DFT results

With DFT (r2SCAN), we obtain for the (010) surface of SrSeO3 in Pnma (ending in O over SrSeO) an outer atoms move out from slab middle (O) of -0.23 Å.

In the lab, LaCuSi (P63/mmc) shows a volume of 21.41 Å³/atom (diffraction). Calculations on LaCuSi in P63/mmc with PET-OMat-S (machine-learned potential) yield a volume of 21 Å³/atom.

Calculations on P42/n Zr3Si(110) on P2/c GdTaO4(001) with r²SCAN+rVV10 (remark: this method failed a lab check: work of separation) yield a work of separation of 2.37 J/m².

Calculations on CrY2S4 in Pca21, no. 29 with r²SCAN shifted to the HSE06 gap yield a refractive index at 589 nm (along a) of 3.72, a refractive index at 589 nm (along b) of 2.56 and a refractive index at 589 nm (along c) of 2.82.

Calculations on Sb2As2Se3 in R-3m, no. 166 with optB86b-vdW yield a net moment of 0.0 μB/atom.

Calculations on a cubic SrF2 (111)/rhombohedral KLaS2 (0001) stack with r²SCAN+rVV10 with HSE06 band edges yield a valence offset (film less substrate) of -4.63 eV and a conduction offset (film less substrate) of 1.00 eV.

Calculations on C5H8O5Zn in P21/c with r²SCAN+rVV10 yield a hole mass (at 17° from c) of 9.0 m_e, a hole mass (along b) of 11 m_e and a hole mass (at 17° from the normal to the bc plane) of 16 m_e.

Calculations on In2K2SiGe3O12 in P1, no. 1 with HSE06+BSE yield a refractive index at 589 nm with excitons of 1.877.

With DFT (r2SCAN), we obtain for Pb4SSeTe2 in Imma (+1.5% shear strain between [010] and [001]) a calculated band gap of 0.8 eV.

With DD-RSH-CAM, we obtain for C8H4N2 in P21/c (at 0.5 GPa) a calculated smallest direct gap of 5.767 eV.

Calculations on Sn7Cu2La6 in C2/m, no. 12 with DFT (r2SCAN) yield a calculated band gap of 0.0 eV.

With r²SCAN+rVV10, we obtain for Pb2AsAt in R-3m, no. 166 a band centre from the Fermi level (filled shells, As 4p) of -2.67 eV, an electrons per atom (filled shells, At 6p) of 5.2 and a band centre from the Fermi level (filled shells, At 6p) of -3.06 eV.

Calculations on zinc blende magnesium selenide with the study of doping limits (r²SCAN, against HSE06's band edges) yield a n-type doping limit below the conduction-band bottom of -0.75 eV and a p-type doping limit above the valence-band top of 0.38 eV.

Calculations on C4H7BrINS2 in Cc, no. 9 with r²SCAN+rVV10 yield a bulk modulus of 13 GPa.

Calculations on beta-platinum dioxide (at 600 K) with DFT (r2SCAN) yield a median speed (heat carriers along the best direction) of 2.9 km/s and a median lifetime (heat carriers along the best direction) of 19 ps.

Calculations on V_Zn in ordered Hg0.5Zn0.5Te in P-4m2, no. 115 with r²SCAN+rVV10 with HSE06 band edges (remark: further charges may be stable) yield a transition level above valence band (0/-2) of 0.13 eV and a transition level below conduction band (0/-2) of 0.84 eV.

Calculations on Sn3RuSr in I4mm, no. 107 with DFT (r2SCAN) yield an absorption of a small sphere in water (400 to 700 nm) of 19 μm²/μm³ and an absorption of a small sphere in water (700 to 1350 nm) of 5.5 μm²/μm³.

Calculations on AuCu2Y3 in P-3m1, no. 164 with DFT (r2SCAN) yield a permittivity at 633 nm (ε1) of -3.8 and a permittivity at 633 nm (ε2) of 5.4.

With DFT (r2SCAN), we obtain for CuBa2TeO6 in I4/mmm, no. 139 (at 300 K) a cubic forces at classical thermal displacements percent of harmonic of 18, a four phonon percent of heat carrying phonons scattering of 17 and a tunnelling percent of conductivity of 7.

Calculations on In4Cu3Sr8N5 in Immm, no. 71 with DFT (r2SCAN) (remark: metallic, and in good metals electrons carry most of the heat) yield a bulk over shear modulus of 1.83, a longitudinal sound speed of 4.20 km/s, a transverse sound speed of 2.36 km/s, a mean sound speed of 2.63 km/s, a Debye temperature of 277 K and a minimum lattice thermal conductivity of 0.62 W/(m K).

Calculations on TlCdO5P in C2/c, no. 15 with DFT (r2SCAN) yield an energy above hull of 43 meV/atom, a cohesive energy of 4.26 eV/atom, a density of 6.74 g/cm³ and a formation energy with spin-orbit coupling of -1.655 eV/atom.

Calculations on VTa2Ti2B6 in Cmmm, no. 65 with DFT (r2SCAN) yield a calculated band gap of 0.0 eV.

Calculations on Zn3Au2Cu in P-3m1, no. 164 with DFT (r2SCAN) yield an energy of formation of -0.2 eV/atom.

With r²SCAN+rVV10, we obtain for MoO(PO4) in P4/n a free path beyond which half of the heat is carried at 300 K by the Boltzmann equation in r2SCAN of 42.9 nm and a share of the heat-carrying phonons' scattering that is by four-phonon collisions at 300 K by the Boltzmann equation in r2SCAN of 6.9 %.

With hybrid DFT (HSE06), we obtain for ZnNa2Cs3F9 in P-3m1, no. 164 a calculated band gap of 0.0 eV.

With r²SCAN+rVV10, we obtain for VW4Se10 in R3m (at 300 K) a frequency below which heat is carried in 100 nm grains (50%) of 81 cm-1 and a frequency below which heat is carried in 100 nm grains (90%) of 123 cm-1.

Calculations on PtNiCo2 in Cmcm, no. 63 with DFT (r2SCAN) yield an energy of formation of -0.1 eV/atom.

Calculations on Hf2CN in R-3m, no. 166 with r²SCAN, with independent particles yield a film's extinction coefficient k at 365 nm of 1.08 and a film's refractive index n at 365 nm of 2.60.

With r²SCAN+U, scaled to measurement, we obtain for Mg2B2O5 in P21/c an energy of Mn²⁺'s emission from r2SCAN+U of 1.93 eV.

With DFT (r2SCAN), we obtain for GaMgBa6 in I4/mmm, no. 139 a plasma frequency of 1.33 eV, a rms Fermi velocity of 2.41 ×10⁵ m/s, a resistivity times mean free path of 72.9 ×10⁻¹⁶ Ω m², a lowest plasma frequency of 0.54 eV, a highest plasma frequency of 1.59 eV and a resistivity times mean free path along best axis of 52.7 ×10⁻¹⁶ Ω m².

With hybrid DFT (HSE06), we obtain for Ga2CuAsSe2 in I-4m2, no. 119 a calculated band gap of 0.9 eV.

Calculations on CuMg2IrO6 in P21/c with r²SCAN+U yield a sizes of spin moments (with spin-orbit coupling, Cu) of 0.59 μB and a sizes of spin moments (with spin-orbit coupling, Ir) of 0.94 μB.